Computed values

## cubic double perovskite Ba2FeMoO6
MACE-MPA-0 (machine-learned potential) results
volume: 14 Å³ per atom
measured: volume 13.13 Å³/atom (diffraction)

## RbK2Br3 in P-3m1, trigonal
G0W0+BSE results
electron–hole binding energy of the lowest direct excitonic state: 0.927 eV
first bright exciton energy E_X: 6.493 eV
n_BSE(589 nm): 1.631

## CuCd4O5 in I4/m, tetragonal
r2SCAN+U results
density: 7.98 g/cc
formation energy ΔE_cp relative to the most competing phases: 69 meV per atom

## ZrMoO4 in I41/amd, tetragonal, (110) facet, 5.3 Å thin film
HSE06 results
CBM depth below vacuum: 2.5 eV

## 21R-SiC in R3m, rhombohedral, V_Si center, 3a (0, 0, 0.62)
r2SCAN with HSE06 band edges results
ZPL (h⁺ capture at q = +1): 1.50 eV
lattice reorganization energy λ (h⁺ capture, initial q = +1): 0.26 eV
avg. phonon energy (h⁺ capture at q = +1): 94 meV
Huang–Rhys factor (lower bound) for hole capture in the +1 charge state: 2.8
classical hole capture barrier (q = +1): 1.47 eV
peak emission energy E_em for hole capture at charge +1 (if radiative): 1.24 eV

## V2Ga3 in P4/m, tetragonal
r2SCAN results
remark: metallic, and in good metals electrons carry most of the heat
B/G: 1.55
speed of sound (longitudinal): 5.63 km s⁻¹
transverse elastic wave velocity v_t: 3.32 km s⁻¹
average elastic wave velocity v_m: 3.68 km s⁻¹
θ_D: 451 K
κ_min: 1.2 W m-1 K-1

## La6InSb2Te3 in C2/m, monoclinic
r2SCAN+rVV10 results
N(E_F): 0.38 per eV per atom

## Cs4NiAs2 in R-3m, rhombohedral
r2SCAN+rVV10 results
Weiss temperature: -41 K

## Hf3AgCu2 in P4/mmm, tetragonal
r2SCAN results
volume: 18 Å³ per atom

## Hf6CoGe2 in P-62m
r2SCAN results
remark: metallic, and in good metals electrons carry most of the heat
B/G: 1.99
speed of sound (longitudinal): 4.31 km s⁻¹
transverse elastic wave velocity v_t: 2.36 km s⁻¹
average elastic wave velocity v_m: 2.63 km s⁻¹
θ_D: 295 K
κ_min: 0.71 W m-1 K-1

## Cu2ZrTeSe2 in C2/m, monoclinic
r2SCAN results
enthalpy of formation: -0.8 eV atom⁻¹

## Ag5SnSb in P4/mmm
PET-OMat-S (machine-learned potential) results
remark: doubtful: it relaxed to a cell whose proportions differ from the given one's by over 8%
lowest zone-center optical phonon frequency (negative if imaginary): 52.63 cm-1

## CdAl2SeTe3 in P1, triclinic, +3% uniaxial deformation along [010], cell otherwise fixed
r2SCAN results
lowest zone-center optical phonon frequency (negative if imaginary): 52.93 cm-1
mean electronic dielectric constant ε_∞: 6.583
polarization-averaged long-wavelength refractive index: 2.566

## film of P42/nmc ZrO2(100) on P42/mnm CoF2(100)
r2SCAN+rVV10 with HSE06 band edges results
E_v(ZrO2) - E_v(CoF2): -0.23 eV
E_c(ZrO2) - E_c(CoF2): 0.49 eV

## AgAu6 in R-3, rhombohedral
r2SCAN results
unscreened free-electron (Drude) plasma energy: 8.48 eV
lowest unscreened intraband plasma energy over electric-field directions: 8.19 eV
−ε_1/ε_2 at 633 nm: 3.3
solar absorptance α_s (opaque): 17 %
T_lum (film thickness 10 nm): 53 %
hyperbolic spectral bandwidth Δ(ħω): 0.00 eV

## Cd7Se6Te in I-4m2, tetragonal, As_Se center (site 2 of 3), 1/12 substitution
TASK results
remark: doubtful
net spin magnetization integrated over the cell: 0.418 Bohr magnetons
largest atomic spin magnetic moment: 0.139 Bohr magnetons

## Sr2AcUO6 in P21/c
r2SCAN+U shifted to the HSE06 gap results
static refractive index n(0): 1.93
high-frequency relative permittivity: 3.73
refractive index at 589 nm: 1.96
long-wavelength refractive-index anisotropy: 0.027
Δn at 589 nm: 0.029
Abbe number: 39

## wurtzite GaN, C_Ga–C_Ga complex
HSE06 results
E_bind (Fermi energy at the valence band edge, energy cost of separating the pair): 0.80 eV
E_bind (Fermi energy at mid-gap, energy cost of separating the pair): 0.90 eV
E_bind (Fermi energy at the conduction band edge, energy cost of separating the pair): 2.66 eV
E_bind (neutral pair from neutral constituents, energy cost of separating the pair): 2.17 eV

## P21/m MoTe2(001) on a F-43m GaAs(110) substrate
r2SCAN+rVV10 with HSE06 band edges results
remark: this method failed a lab check: a barrier's change between two metals on one substrate
Φ_Bn: 0.85 eV
Φ_Bp: 0.45 eV

## MgMn2O4 in Imma, orthorhombic, at a temperature of 600 K
r2SCAN+U results
lattice thermal conductivity along the a axis: 9.6 W m-1 K-1
b-direction phonon thermal conductivity k_ph: 7.3 W m-1 K-1
lattice thermal conductivity along the c axis: 7.5 W m-1 K-1

## Tl4CeS4 in C2/m, monoclinic
r2SCAN+rVV10 results
⟨V_Bader⟩(Tl): 30.1 Å3
⟨V_Bader⟩(Ce): 18.6 Å3
⟨V_Bader⟩(S): 27.8 Å3

## HfNb3S6Te2 in P3m1, trigonal
vdW-DF3-opt2 results
mean density of states in a window of roughly ±0.4 eV centred on E_F: 0.653 states/eV per atom

## GaI2Cl in P-1, triclinic
r2SCAN + SOC results
energy separation of the spin-split valence bands: 0.00 meV
spin-splitting coefficient α_VB: 0.00 eV Å
conduction-band spin splitting Δ_c: 0.00 meV
k-linear conduction-band spin-splitting coefficient: 0.00 eV Å

## BaSrCa2Ag4 in R-3m, rhombohedral
r2SCAN results
N(E_F): 0.78 per eV per atom

## FePdNi3 in Cmcm, orthorhombic
PBEsol results
density: 9.778 g/cc
mean nearest-neighbor separation: 2.482 Å
unit-cell edge length a: 3.569 Å
cell length b: 17.86 Å
c-axis length: 3.605 Å
Pd-site bond length averaged over the 12 nearest neighbours: 2.578 Å

## Ba3LaInSe6 in R-3c, rhombohedral
r2SCAN+rVV10 results
principal component of the electric field gradient at the selenium site: 12.4 ×10²¹ V/m²
asymmetry parameter of the electric field gradient at Se: 0.20

## CsTmBeSe3 in P21/m, monoclinic
r2SCAN+rVV10 results
density of states effective mass for electrons: 0.75 m_0
conduction band effective density of states N_c at 300 K: 1.6e+19 cm^-3
energy separation between the two lowest conduction bands: 0.36 eV
effective hole mass: 0.74 m_0
valence band DOS mass: 2.0 m_0
effective density of states for holes at T = 300 K: 7.3e+19 cm^-3

## tetragonal SrMoO4, at 8 GPa
vdW-DF2 results
volume: 14 Å³ per atom
measured: SrMoO4 (I41/a) at ambient pressure: volume 14.59 Å³/atom (diffraction)

## Sr2TbCu2GaO7 in Ima2, orthorhombic, at a temperature of 600 K
r2SCAN results
lattice component of thermal conductivity (κ_l): 1.9 W m-1 K-1
isotopically pure lattice thermal conductivity: 1.9 W m-1 K-1
polycrystalline lattice thermal conductivity (100 nm grain size): 1.7 W m-1 K-1
lattice heat diffusivity: 0.62 mm²/s
isochoric volumetric heat capacity: 3.03 MJ/(m³ K)
C_v-weighted anharmonic phonon linewidth as % of frequency: 6.8

## film of I41/amd TiO2(101) on Fd-3m La2Hf2O7(110)
r2SCAN+rVV10 with HSE06 band edges results
E_v(TiO2) - E_v(La2Hf2O7): -0.311 eV
E_c(TiO2) - E_c(La2Hf2O7): -2.62 eV

## In2Al3As4Sb in R3m, rhombohedral, cell parameters taken from In2Al3P4Sb
PBEsol results
calculated VBM–CBM gap: 0.7 eV

## CaScHf2N4 in Imma, orthorhombic
r2SCAN results
N(E_F): 0.15 per eV per atom